formula & space group & case & theory & remark & result & lab value \\
\hline
Fe3PdP8 & P2/m, no. 10 & - & DFT (r2SCAN) & - & bulk modulus 169 GPa & - \\
Ti3Au4In & P4/mmm, no. 123 & - & DFT (r2SCAN) & - & electrons per atom (filled shells, Ti 3d) 2.9; band centre from the Fermi level (filled shells, Ti 3d) -1.79 eV; electrons per atom (filled shells, Au 5d) 9.6; band centre from the Fermi level (filled shells, Au 5d) -5.19 eV; electrons per atom (filled shells, In 5s) 1.3; band centre from the Fermi level (filled shells, In 5s) -6.23 eV & - \\
Ba2GdSbO6 & R-3, no. 148 & - & hybrid DFT (HSE06) & - & theoretical band gap 5.66 eV & Ba2GdSbO6 (Fm-3m): band gap 4.46 eV (UV-Vis reflectance) \\
IrPdZnIn & Pmmm, no. 47 & - & DFT (r2SCAN) & - & bulk modulus 178 GPa & - \\
FrKPo2 & P-6m2 & - & r2SCAN+rVV10 & - & energy above hull 67 meV/atom; density 5.36 g/cm³; formation energy with spin-orbit coupling -0.769 eV/atom; states at Fermi level with spin-orbit coupling 0.26 per eV per atom & - \\
Cs2HgSb4S8 & P-1 & - & r2SCAN+rVV10 shifted to the HSE06 gap & - & theoretical onset above band gap 0.18 eV; onset of direct absorption at 10 per μm 3.10 eV; direct absorption at 589 nm 0.00 per μm; efficiency of an ideal solar cell 0.5 μm thick by direct absorption 8.7 % & - \\
Sc2Mg3Au2Zn & P-4m2, no. 115 & - & DFT (r2SCAN) & - & volume 18.6 Å³ per atom & - \\
Rb2LiAlH6 & Fm-3m & (110) surface, 8.4 Å film & TM & doubtful: it includes the strain energy of another functional's geometry & surface energy 0.49 J/m² & - \\
Co3SnGe2 & P6/mmm, no. 191 & - & DFT (r2SCAN) & - & superconducting temperature at other mu star (0.10) 0.00 K; superconducting temperature at other mu star (0.16) 0.00 K & - \\
Cs8I3Br5 & R-3m, no. 166 & - & r2SCAN+rVV10 & - & formation energy -1.92 eV per atom & - \\
Ti16C5N3 & Cm, no. 8 & - & DFT (r2SCAN) & - & resistivity times mean free path along worst axis 40.7 ×10⁻¹⁶ Ω m² & - \\
HfZr4C5 & I4/mmm, no. 139 & - & PBEsol + spin-orbit coupling & - & plasma energy 3.0 eV; root mean square Fermi speed 0.60 ×10⁶ m/s; coupling weighted logarithmic mean phonon energy 42 meV; coupling weighted root mean square phonon energy 52 meV; lambda times mean square phonon energy 420 meV²; phonon energy below which half of lambda lies 57 meV & - \\
NH3SO3 & Pbca, no. 61 & - & r2SCAN+rVV10 & - & theoretical band gap 6.37 eV & - \\
Ba2SrSeO6 & Fm-3m & - & DFT (r2SCAN) & - & depth of the self-trapped electron's level 2.35 eV; electron self-trapping energy 0.89 eV; self-trapping energy of an electron on a metal or metalloid 0.00 eV & - \\
(0001) SrAg35 surface & P-6m2, no. 187 & - & DFT (r2SCAN) & - & surface energy 0.76 J/m² & - \\
La3Ni2Al3 & Cmcm, no. 63 & - & DFT (r2SCAN) & - & mean Bader charge (La) 1.18 e; mean Bader charge (Ni) -2.05 e; mean Bader charge (Al) 0.19 e & - \\
Cd3ZnSe4 & Amm2, no. 38 & - & hybrid DFT (HSE06) & - & lowest optical phonon at the zone centre (negative if imaginary) 37.94 cm⁻¹ & - \\
Hf2Cu2GaSiAs2 & P-4m2 & - & hybrid DFT (HSE06) & - & formation energy -0.60 eV per atom & - \\
SrGaSiH & P3m1, no. 156 & (10-10)-plane biaxial strain: +1.2% & MS2 & - & volume 19.2 Å³ per atom & unstrained SrGaSiH (P3m1): volume 19.00 Å³/atom (diffraction) \\
2H-GaP & - & shear strain of +2.25% between the [1-100] and [11-20] directions & hybrid DFT (HSE06) & - & theoretical band gap 2.00 eV & GaP (P63mc): band gap 2.19 eV (nanostructure, film, 10 K, photoluminescence excitation) \\
Sr3VSi2O8 & P-3m1 & Sn substituting for Si, 1 in 6 & DFT-PBEsol & - & net spin moment of the cell 9 μB; largest spin moment on one atom 2.140 μB & - \\
YAl2Ge2 & P-3m1, no. 164 & - & DFT (r2SCAN) & - & formation energy -0.48 eV per atom & - \\
Y2AgSn & P21/m, no. 11 & - & DFT (r2SCAN) & - & field gradient Vzz (Ag) 12.7 ×10²¹ V/m²; field gradient's asymmetry (Ag) 0.46; field gradient Vzz (Sn) -1.15 ×10²¹ V/m²; field gradient's asymmetry (Sn) 0.42 & - \\
NaLa2IrO6 & P21/c & - & DFT (r2SCAN) & - & formation energy -2.51 eV per atom & - \\